Simulation summary

CdZnTe2 (I-42d) by r2SCAN+rVV10 -> ΔE_hull 4 meV per atom, cohesive energy (E_coh) 2.53 eV atom⁻¹, density 5.77 g/cm3, SOC-corrected formation energy -0.513 eV atom⁻¹
Sr2PdAu7 (P-4m2) by DFT-r2SCAN -> abs(CQ) for Pd 86.4 MHz, Pd NQR frequency ν_NQR (highest line) 25.9 MHz
a-Sb0.36Se0.33Ge0.31 by r2SCAN+rVV10 (remark: a learned potential made the glass; its conductivities tend to be high) -> glass-limit thermal conductivity at 300 K from Cahill's formula 0.34 W m⁻¹ K⁻¹, Cahill-Pohl lower limit to the thermal conductivity at high T 0.34 W m⁻¹ K⁻¹, longitudinal acoustic velocity 2.73 km/s, vT 1.53 km/s
CrAu2 (P63/mmc) by SevenNet-l3i5 (machine-learned potential) (remark: not the ground state; doubtful: it relaxed to a cell whose proportions differ from the given one's by over 8%) -> lowest zone-center optical phonon frequency (negative if imaginary) 24.23 cm^-1
RbSrDyCl6 (P-31c) by r2SCAN+rVV10 -> electron band mass 4.70 m_e
β-AlxIn1−xGaO3 (x = 0.75)–β-(AlxGa1−x)2O3 (x = 0.375) heterointerface, strained to β-Al0.75In0.25GaO3 (010) by a dielectric-dependent hybrid+SOC -> conduction band offset Ec(β-Al0.75Ga1.25O3) − Ec(β-Al0.75In0.25GaO3) 0.246 eV, calculated bandgap of β-Al0.75In0.25GaO3 5.548 eV, calculated bandgap of β-Al0.75Ga1.25O3 5.786 eV
Y6AgS5 (C2/m) by DFT-r2SCAN -> minimum Y–S interatomic distance 2.73 angstrom, minimum Ag–Y interatomic distance 2.86 angstrom
SrCuSn3 (I4mm) by DFT-r2SCAN -> free-carrier plasma frequency 5.08 eV, RMS Fermi velocity 10.1 ×10⁵ m/s, ρ0λ product 21.1 ×10⁻¹⁶ Ω m², plasma frequency along the direction where it is lowest 2.22 eV, largest principal plasma frequency 6.02 eV, ρλ product along the best axis 15.6 ×10⁻¹⁶ Ω m²
NaCaLaH6 (P3) by DFT-r2SCAN -> electron band mass 1.30 m_e
Lu2Se3 (Fddd) by r2SCAN+rVV10 -> Lu RMS displacement per axis at 0 K 0.034 angstrom, Se RMS displacement per axis at 0 K 0.041 angstrom
Tl6SI4 (P4/mnc) by r2SCAN+rVV10 -> mean Bader atomic volume of thallium 32.6 Å³, mean Bader atomic volume of sulfur 27.1 Å³, mean Bader atomic volume of iodine 44.5 Å³
AuPSe (Pca21) by r2SCAN+rVV10 -> bulk-to-shear modulus ratio 2.04, longitudinal acoustic velocity 3.18 km/s, vt 1.73 km/s, average speed of sound 1.93 km/s, Debye temperature (ΘD) 205 K, κL,min 0.47 W m⁻¹ K⁻¹
Sr2Ag4Ga3Sn (P-4m2) by DFT-r2SCAN -> B0 61 GPa
C6H3N2SBr (P-1) by r2SCAN+rVV10 -> electron band mass 6.60 m_e
BaPtBiSb (Cmcm) by r2SCAN+rVV10 -> mean Bader atomic volume of barium 28.1 Å³, mean Bader atomic volume of platinum 25.8 Å³, mean Bader atomic volume of bismuth 38.5 Å³, mean Bader atomic volume of antimony 24.2 Å³
W3MoFe8 (P3m1) by DFT-r2SCAN -> saturation magnetization 1.57 T, spin polarisation P(EF) -7 %
VMn2Ge (P4/mmm), in the VMn2Si lattice by DFT-PBEsol -> density of states within about 0.2 eV of the Fermi energy 0.738 states/eV per atom, average band velocity magnitude at EF 2.419 10⁵ m/s, spin polarization ratio near the Fermi energy -61.24 %, highest spin moment of any atom 0.586 μB
GdYN2 (R-3m) by DFT-r2SCAN -> V/N 15 Å3/atom
BeZnTeSe (Pmc21) by r2SCAN+D3(BJ)-ATM -> average high-frequency dielectric constant 6.679, isotropically averaged refractive index n(λ → ∞) 2.584
C12H12EuNaO12 (C2221) by r2SCAN+rVV10 -> heat of formation -0.9 eV atom⁻¹
KPbCeBr6 (P-31c) by r2SCAN+U -> site-resolved magnetic moment (Ce) 1.01 μB
GaAl2Te3 (C2/m), free holes by r2SCAN+SOC -> S at carrier concentration 1e+18 cm⁻³ and T = 600 K 594 uV/K, S at carrier concentration 1e+19 cm⁻³ and T = 600 K 397 uV/K, S at carrier concentration 1e+20 cm⁻³ and T = 600 K 205 uV/K, S at carrier concentration 1e+21 cm⁻³ and T = 600 K 58 uV/K
green phase BaTm2CuO5 by DFT-r2SCAN -> V/N 13 Å3/atom [expt.: volume 13.28 Å³/atom (diffraction)]
Rb2MnFeH6 (P-3m1) by r2SCAN shifted to the HSE06 gap -> long-wavelength index of refraction 1.88, optical dielectric constant 3.55, refractive index at 589 nm 1.98, long-wavelength Δn 0.408, refractive-index anisotropy at 589 nm 0.552, reciprocal dispersive power 10
AlBiS2 (C2/m) by DFT-r2SCAN -> lattice parameter along the a axis 6.096 angstrom, length of lattice vector b 3.523 angstrom, unit-cell edge length c 8.439 angstrom
Ir5LiAl4 (P4/mmm) by PET-MAD-S 1.6 (machine-learned potential) -> lowest zone-center optical phonon frequency (negative if imaginary) 60.66 cm^-1
BaLaTi2O6 (P4/mmm) by r2SCAN+U -> barium 5d density of states at the Fermi energy per eV per barium atom 0.032, lanthanum 5d density of states at the Fermi energy per eV per lanthanum atom 0.044, lanthanum 4f density of states at the Fermi energy per eV per lanthanum atom 0.059, titanium 3d density of states at the Fermi energy per eV per titanium atom 0.78, oxygen 2p density of states at the Fermi energy per eV per oxygen atom 0.029
ZrTiZnGa (I-4m2) by DFT-HSE06 -> lowest zone-center optical phonon frequency (negative if imaginary) 158.3 cm^-1
Sr2FeO3F (P4/nmm), (100) slab, outermost layer Sr2FeO3F, subsurface Sr2FeO3F, from the bulk band edges by r2SCAN+U -> surface IP 4.0 eV
ScZrP2 (R-3m) by PET-MAD-S 1.6 (machine-learned potential) -> V/N 19 Å3/atom
Zr2AlC (R-3m) by DFT-r2SCAN -> (ρλ)_max (worst transport axis) 55.2 ×10⁻¹⁶ Ω m²
As8Te3 (R-3m), under 2 GPa by rev-vdW-DF2 -> calculated energy gap 0.0 eV